DFT results

wurtzite boron monophosphide by diffusion Monte Carlo on cohesion (with LDA's fixed nodes) => cohesive energy by diffusion Monte Carlo 5.16 eV per atom [lab value: BP (F-43m): cohesive energy 5.14 eV per atom (with the zero-point energy taken out)]
beta-K2SO4-type dibarium silicate by diffusion Monte Carlo on cohesion (with LDA's fixed nodes) => cohesive energy by diffusion Monte Carlo 6.16 eV per atom